When TiTe2 (P-3m1) is measured, the volume is 26.76 Å³/atom (diffraction), the density is 6.28 g/cm³ and the bulk modulus is 28.6 GPa (1T, CdI2-type trigonal, powder, high-pressure synchrotron XRD). With r2SCAN+rVV10, we obtain for CdI2-type titanium ditelluride (TiTe2) a mean atomic volume V_at (T = 300 K) of 27.76 Å³ per atom, a density at room temperature of 6.04 g/cm^3, a static-lattice bulk modulus of 28 GPa, a bulk modulus at 0 K of 27 GPa, a bulk modulus at room temperature of 24 GPa and a heat capacity at constant pressure (T = 300 K) of 73.5 J/(mol K).
With r²SCAN, we obtain for CrFeP in P-62m a distance to the convex hull of 53 meV atom⁻¹, a cohesive energy of 4.30 eV per atom, a N(E_F) of 0.36 per eV per atom, a band value of the electronic specific heat coefficient of 2.52 mJ/(mol K²) and a ρ of 6.66 g/cm^3.
With r²SCAN, we obtain for ScZnGe in P63/mmc a distance to the convex hull of 0.0 meV atom⁻¹, a cohesive energy of 3.75 eV per atom, a N(E_F) of 0.17 per eV per atom, a band value of the electronic specific heat coefficient of 1.20 mJ/(mol K²) and a ρ of 5.73 g/cm^3.
Calculations on Co2Pd3Ni in P1 with PBEsol+DMFT yield a linear specific heat coefficient γ of 184.68 mJ/(mol K²).
Calculations on BaAg2Au3 in Cmcm with r²SCAN yield a distance to the convex hull of 39 meV atom⁻¹, a cohesive energy of 3.41 eV per atom, a N(E_F) of 0.34 per eV per atom, a band value of the electronic specific heat coefficient of 4.74 mJ/(mol K²), a ρ of 11.01 g/cm^3 and an E_form (SOC) of -0.393 eV per atom.
With r²SCAN, we obtain for V6IrAl in Amm2 a distance to the convex hull of 81 meV atom⁻¹, a cohesive energy of 5.18 eV per atom, a N(E_F) of 0.41 per eV per atom, a band value of the electronic specific heat coefficient of 7.68 mJ/(mol K²), a ρ of 8.12 g/cm^3 and an E_form (SOC) of -0.343 eV per atom.
Calculations on MoSi15C16 in I-43m (element: Mo) with a learned potential, harmonic, on a structure that the potential relaxed and DFT didn't yield an ω_upper/ω_lower of the lowest phonon gap (MLIP, 1 if none) of 1.13, a zero-point energy from a machine-learned potential of 108.9 meV atom⁻¹, a harmonic lattice entropy at 298 K from ML force field phonons of 288 J/(mol K), an average vibrational frequency of Mo from a machine-learning potential of 201 cm⁻¹ and an rms displacement of Mo along one axis at 298 K from a machine-learned potential of 0.057 Å.
Calculations on Ta2NbWC2 in P3m1 with PBEsol+DMFT yield a linear specific heat coefficient γ of 5.166 mJ/(mol K²).
With PBEsol+DMFT, we obtain for NbAu2 in P6/mmm a linear specific heat coefficient γ of 2.385 mJ/(mol K²).
Calculations on AlC in R-3m with PET-MAD, harmonic, at constant volume, on a structure that the potential relaxed and DFT didn't yield a constant-volume heat capacity C_V at 298 K (MLIP, harmonic approximation) of 32.4 J/(mol K).
With r2SCAN+U+rVV10, we obtain for Cu2BCl6 in Ibam a distance to the convex hull of 80 meV atom⁻¹, a N(E_F) of 0.12 per eV per atom, a band value of the electronic specific heat coefficient of 2.43 mJ/(mol K²) and a ρ of 2.78 g/cm^3.
With r2SCAN+rVV10, we obtain for amorphous Si87B13 oxynitride with 31% N (remark: a learned potential made the glass; the cells have voids) a vibrational entropy at room temperature of 1.48 k_B per atom and a zero-point vibrational energy of 110 meV atom⁻¹.
With r²SCAN, we obtain for Ti5Ag in Cmmm a distance to the convex hull of 64 meV atom⁻¹, a cohesive energy of 4.34 eV per atom, a N(E_F) of 0.70 per eV per atom, a band value of the electronic specific heat coefficient of 9.96 mJ/(mol K²) and a ρ of 5.54 g/cm^3.
With r2SCAN+rVV10, we obtain for ordered Hg0.25Cd0.75Te in P-4m2 a phonon entropy at 50 K of 24.0 J/(mol K), a phonon entropy at 100 K of 48.4 J/(mol K), a phonon entropy at 200 K of 79.4 J/(mol K), a phonon entropy at 298 K of 98.6 J/(mol K), a phonon entropy at 600 K of 133.2 J/(mol K) and a phonon entropy at 1000 K of 158.6 J/(mol K).
In the lab, MgO (Fm-3m) shows a linear thermal expansion coefficient of 10.5 10⁻⁶/K (300 K, handbook value), a heat capacity of 38.78 J/(mol K) and a standard entropy of 6.4 cal/(mol K) (298 K, low-temperature heat capacity). In the lab, MgO (phase not stated) shows a Grüneisen parameter of 1.52 (thermodynamic gamma). Calculations on MgO in F-43m with LDA yield a directionally averaged linear coefficient of thermal expansion (CTE) at room temperature of 4.639 ×10⁻⁶ K⁻¹, a Grüneisen γ(300 K) of 0.716, an isobaric heat capacity at room temperature of 35.90 J/(mol K) and an absolute entropy at 298.15 K of 29.04 J/(mol K).
With r²SCAN, we obtain for Ca2Rh2Si in C2/c a distance to the convex hull of 0.0 meV atom⁻¹, a cohesive energy of 4.72 eV per atom, a N(E_F) of 0.50 per eV per atom, a band value of the electronic specific heat coefficient of 5.90 mJ/(mol K²) and a ρ of 5.19 g/cm^3.